compound	symmetry	case	functional	remark	result	measured
Ge₂ZrTiO₆	#107	-	r²SCAN	-	theoretical min. direct gap 2.977 eV	-
KI₅O₁₂	#5	-	r²SCAN	-	max. k_t² 16.3 %; highest longitudinal piezoelectric charge constant 34.7 pC/N; maximum longitudinal piezoelectric stress coefficient 0.93 C/m2; maximum e31,f 1.03 C/m2; maximum longitudinal piezoelectric voltage coefficient 198.4 mV m/N; maximum piezoelectric energy-harvesting FOM (e31,f)²/(ε_0ε_r) 4.6 GPa	-
Rb₄CO₂(C₂O₄)₂	#38	-	r²SCAN	-	ρ 2.99 g/cm³; energy of cohesion 5.25 eV/atom	-
Ba₃HfZr₂O₉	#65	under +3.6% shear between [100] and [001]	GGA-PBEsol	-	ΔE vs. the undeformed cell 5.243 meV atom⁻¹; shearing stress 3.202 GPa	-
cobalt ferrite	#74	double counting: following, kelvin: 600	PBEsol+DMFT at 600 K	-	magnetic-ion share of the DMFT DOS at the gap edge where that share is smaller (0 if gapless or if a wide band sets the gap) 31 %	-
SrRh2	Fd-3m	-	r²SCAN	-	ρ 8.569 g/cm³; avg. NN distance r_NN 2.876 Å; unit-cell edge length a 7.691 Å; mean bond length between the Rh site and its 6 nearest neighbours 2.719 Å	density 8.605 g/cm³ (Cu2Mg type (C15)), a = 7.706 Å (MgCu2 type, melted in iron crucible under helium)
Ba	Im-3m	at 4.5 GPa	revPBE	-	V/N 47.8 Å³ per atom	Ba (Im-3m) at ambient pressure: volume 63.44 Å³/atom (300 K, diffraction)
rhombohedral perovskite lanthanum manganite	-	-	r²SCAN	-	ρ 6.71 g/cm³; energy of cohesion 6.14 eV/atom; total density of states (TDOS) at E_F 0.11 per eV per atom	density 6.785 g/cm³ (trigonal R-3c, polycrystal, XRD Rietveld); LaMnO3 (perovskite, Pnma): cohesive energy 6.084 eV per atom
GdPt₂Ge₂	#14	-	r²SCAN	-	V/N 18.6 Å³ per atom	-
TiGeSiO₆	#3	-2% (001) biaxial strain	HSE06	-	theoretical band gap 6.11 eV	-
BaTbAgS₃	#12	-	r²SCAN	-	ρ 5.56 g/cm³; ΔE vs. competing phases 15 meV atom⁻¹	-
nickel	-	(110) face, slab thickness = 13.5 Å	PET-OMat-S (machine-learned potential)	-	surface energy σ 2.45 J m⁻²	Ni (Fm-3m): mean surface energy 1.73 J/m²
CsCl-type CoGa	-	-	r²SCAN	-	total magnetic moment per atom 0.00 μB/atom	-
In₃P₂Sb	#44	-	PET-OMat-S (machine-learned potential)	-	K_0 49 GPa	-
rosiaite (lead metaantimonate)	-	-	HSE06	-	E_f -1.40 eV/atom	-
cadmium germanium nitride	#166	in the ZnGeN₂ lattice	HSE06@PBE	-	theoretical min. direct gap 2.744 eV	-
Rb₄CrO(CO₃)₂(HCO₃)	#6	-	r2SCAN+U	-	maximum local moment m_max 2.24 μ_B; saturation magnetic polarisation J_s 0.00 T; energy of the lowest non-ferromagnetic order relative to the ferromagnetic state -131.6 meV per magnetic atom	-
YGa₂BN₄	#156	in the ScGa₂BN₄ lattice	GW (G0W0 from PBE)	-	theoretical min. direct gap 2.979 eV	-
Ir5Zn2SiB2	P4/mbm	-	PBEsol, Reuss's bound at 300 K	-	B_R (300 K, PBEsol) 268.1 GPa	-
CaLu₂Cu₃Si₃	#187	(0001) face	r²SCAN	-	surface energy σ 1.18 J m⁻²	-
Mn₂FeCl₇	#1	-	r2SCAN+rVV10	-	E_f -1.44 eV/atom	-
W	Im-3m	-2% biaxial strain in the (001) plane	spline MEAM (force field)	-	ΔE vs. the undeformed cell 24.27 meV atom⁻¹; average in-plane stress (tensile positive) -12.30 GPa	-
zinc fluorosilicate	#148	-	GGA-PBE	-	V/N 12.1 Å³ per atom	-
La₂Lu₃Pd₂Ag₂	#65	-	r²SCAN	the magnetic order is undecided	total magnetic moment per atom 0.03 μB/atom	-